Computed values

[r2SCAN meta-GGA] orthorhombic U₂TiS₅ (Pnma): magnetisation μ0M = 0.44 T, DOS spin polarization at EF = 100 %
[r2SCAN meta-GGA] La10Sn3Ge3 (P-62m): magnetisation μ0M = 0.10 T, DOS spin polarization at EF = 10 %
[r2SCAN meta-GGA] hexagonal KYbO₂ (P6₃/mmc): magnetisation μ0M = 0.19 T; vs observed: KYbO2 (R-3m): saturation moment per atom 0.3675 μB (powder, 0.54 K, pulsed-field magnetization)
[r2SCAN meta-GGA] tetragonal La₈Ge₅Te (I-4): magnetisation μ0M = 0.042 T, DOS spin polarization at EF = 31 %